Calculated properties

Compound; Symmetry; Case; Method; Remark; Result; expt.
FeTaO4; I-4m2; -; HSE06 hybrid DFT; -; "a-axis lattice constant 5.449 Å; unit-cell parameter b 5.449 Å; lattice constant c 9.958 Å; ρ_calc 6.758 g/cm3; mean nearest-neighbor separation 1.974 Å; shortest center-to-vertex distance in the Ta coordination polyhedron 1.963 Å"; -
ZrTi3Mn2; P4/mmm; -; r2SCAN meta-GGA; -; "a-axis lattice constant 3.009 Å; lattice constant c 10.24 Å"; -
SiTeI; C2/m; -; r2SCAN+D3(BJ); -; "a-axis lattice constant 15.09 Å; unit-cell parameter b 3.909 Å; lattice constant c 8.014 Å; ρ_calc 4.397 g/cm3; mean nearest-neighbor separation 2.437 Å; average distance from Si to its 4 nearest neighbors 2.461 Å"; -
NaLiCuF6; P-31c; -; r2SCAN meta-GGA; -; "a-axis lattice constant 5.000 Å; lattice constant c 9.655 Å; ρ_calc 3.296 g/cm3; mean nearest-neighbor separation 1.897 Å"; -
orthorhombic tridymite (SiO2); C2221; -; HSE06 hybrid DFT; -; "a-axis lattice constant 5.028 Å; unit-cell parameter b 8.853 Å; lattice constant c 8.352 Å; ρ_calc 2.147 g/cm3; mean nearest-neighbor separation 1.606 Å"; a = 5.034, b = 8.755, c = 8.212 Å (diffraction, on the paper's own axes), density 2.26 g/cm³ (α-tridymite, natural mineral)
K2HfH6; P-62m; +1% equibiaxial strain in (0001); r2SCAN meta-GGA; -; "a-axis lattice constant 6.381 Å; lattice constant c 3.251 Å; ρ_calc 3.805 g/cm3; mean nearest-neighbor separation 2.147 Å; shortest center-to-vertex distance in the K coordination polyhedron 2.674 Å; largest K–ligand distance in the first coordination shell 2.750 Å"; -
GaAl4NAs4; Cm; beryllium atom occupying an aluminum lattice site (site 1 of 4), Be doping level: 12.5%; r2SCAN meta-GGA; -; "a-axis lattice constant 12.66 Å; unit-cell parameter b 3.683 Å; lattice constant c 9.399 Å; mean distance between the dopant and its 4 nearest neighbours 2.251 Å; ΔV/V (per-atom volumes) -3.093 %"; -
Pb3Sn2SSe4; R3m; -1.5% equibiaxial strain in (0001); r2SCAN meta-GGA; -; "a-axis lattice constant 4.231 Å; lattice constant c 53.43 Å; ρ_calc 7.260 g/cm3; mean nearest-neighbor separation 3.001 Å; shortest center-to-vertex distance in the Se coordination polyhedron 2.993 Å; largest Se–ligand distance in the first coordination shell 3.074 Å"; -
ScIn4AlN6; P3m1; germanium atom occupying an indium lattice site (site 4 of 4), sublattice concentration 1/16; r2SCAN meta-GGA; -; "a-axis lattice constant 3.453 Å; lattice constant c 16.68 Å; mean distance between the dopant and its 4 nearest neighbours 1.901 Å; ΔV/V (per-atom volumes) -1.157 %"; -
UFe2Si2; I4/mmm; +1.5% equibiaxial strain in (001); DFT (PBEsol); -; "a-axis lattice constant 3.962 Å; lattice constant c 9.065 Å; ρ_calc 9.472 g/cm3; mean nearest-neighbor separation 2.407 Å; shortest center-to-vertex distance in the U coordination polyhedron 3.010 Å; largest U–ligand distance in the first coordination shell 3.347 Å"; unstrained UFe2Si2 (I4/mmm): a = 3.945 Å
Sr2GaP2O8F2; P21/c; +1.5% equibiaxial strain in (001); r2SCAN meta-GGA; -; "a-axis lattice constant 8.271 Å; unit-cell parameter b 7.405 Å; lattice constant c 13.34 Å; ρ_calc 4.018 g/cm3; mean nearest-neighbor separation 1.736 Å; shortest center-to-vertex distance in the Ga coordination polyhedron 1.872 Å"; -
AlB2-type NbB2; P6/mmm; -; vdW-DF2; -; "a-axis lattice constant 3.108 Å; lattice constant c 3.470 Å"; a = 3.089, c = 3.303 Å (ε, hexagonal)
Nd3Ga3Ge2O10S3; P-62c; -; DFT (PBEsol); -; "a-axis lattice constant 10.019 Å; lattice constant c 7.319 Å"; a = 10.016, c = 7.337 Å (hexagonal, single crystal)
ZrGeO4; I41/a; -; r2SCAN0; -; "a-axis lattice constant 4.842 Å; lattice constant c 10.512 Å"; a = 4.87, c = 10.57 Å (scheelite type)
KHS; Cmcm; -; HSE06 hybrid DFT; -; "a-axis lattice constant 4.740 Å; unit-cell parameter b 7.038 Å; lattice constant c 8.381 Å; ρ_calc 1.715 g/cm3; mean nearest-neighbor separation 1.956 Å"; KHS (hexagonal, R-3m): density 1.69 g/cm³ (298 K)
ordered Sc0.4In0.4Al0.2N; R-3m; at 3 gigapascals; r2SCAN meta-GGA; -; "a-axis lattice constant 3.168 Å; lattice constant c 38.49 Å; ρ_calc 6.202 g/cm3; mean nearest-neighbor separation 2.216 Å; shortest center-to-vertex distance in the In coordination polyhedron 2.284 Å; largest In–ligand distance in the first coordination shell 2.288 Å"; -
Y3Fe5O12; Ia-3d; -; BEEF-vdW; -; a-axis lattice constant 12.483 Å; a = 12.345 Å (garnet, X-ray diffraction)
Tl5Te2Br; I4/mcm; sulfur atom occupying a bromine lattice site, sublattice concentration 1/4; r2SCAN meta-GGA; -; "a-axis lattice constant 9.069 Å; lattice constant c 13.14 Å; mean distance between the dopant and its 10 nearest neighbours 3.476 Å; ΔV/V (per-atom volumes) -1.410 %"; -
Tl2MnSnTe4; I-42m; zinc atom occupying a thallium lattice site, sublattice concentration 1/8; r2SCAN meta-GGA; not the ground state; "a-axis lattice constant 8.609 Å; lattice constant c 7.094 Å; mean distance between the dopant and its 10 nearest neighbours 3.548 Å; ΔV/V (per-atom volumes) -1.634 %"; -
BaSr2Ti3O9; P-3m1; +0.8% uniaxial strain along [11-20]; r2SCAN meta-GGA; -; "a-axis lattice constant 5.581 Å; lattice constant c 6.812 Å; ρ_calc 5.398 g/cm3; mean nearest-neighbor separation 2.129 Å; shortest center-to-vertex distance in the Ba coordination polyhedron 2.790 Å; largest Ba–ligand distance in the first coordination shell 2.815 Å"; -
DyFeO3; Pnma; -; revPBE; -; "a-axis lattice constant 5.684 Å; unit-cell parameter b 7.714 Å; lattice constant c 5.322 Å"; a = 5.596, b = 7.629, c = 5.301 Å (293 K, diffraction, on the paper's own axes)
ordered Hf0.5Zr0.25Ti0.25Se2; P2; -; r2SCAN+D3(BJ); -; "a-axis lattice constant 6.144 Å; unit-cell parameter b 7.422 Å; lattice constant c 6.421 Å; ρ_calc 6.396 g/cm3; mean nearest-neighbor separation 2.613 Å; conventional unit cell angle β 90.08 degrees"; -
cubic RuSe2; -; -; RPBE; -; a-axis lattice constant 6.037 Å; a = 5.93 Å (C2 (pyrite type), diffraction)
Ca4Ag2ZnGa; R-3m; gold atom occupying a silver lattice site, sublattice concentration 1/8; r2SCAN meta-GGA; -; "a-axis lattice constant 5.176 Å; lattice constant c 25.46 Å; mean distance between the dopant and its 8 nearest neighbours 3.132 Å; ΔV/V (per-atom volumes) -0.467 %"; -